[r2SCAN] Zr3W2C5 in R-3m, #166: volume = 11.9 Å³ per atom
[vdW-DF2] hexagonal MnPtGa in P63/mmc: volume = 16.7 Å³ per atom [measured: volume = 15.08 Å³/atom (diffraction)]
[PET-OMat-S+D3(BJ) (machine-learned potential)] Sc2Mg2S2Se3 in P-3m1, #164: volume = 23.8 Å³ per atom
[PBEsol] Pb4MgSe5 in R-3m, #166: volume = 26.8 Å³ per atom
[r2SCAN] Nb3TaO8 in Pmmm: volume = 11.8 Å³ per atom
[HSE06+D3] AlZnAsSe in R3m, #160: volume = 22.1 Å³ per atom
[r2SCAN] ScCd7 in Cmcm: volume = 21.4 Å³ per atom
[HSE06] antiperovskite Sr3SnO in Pm-3m: volume = 27.4 Å³ per atom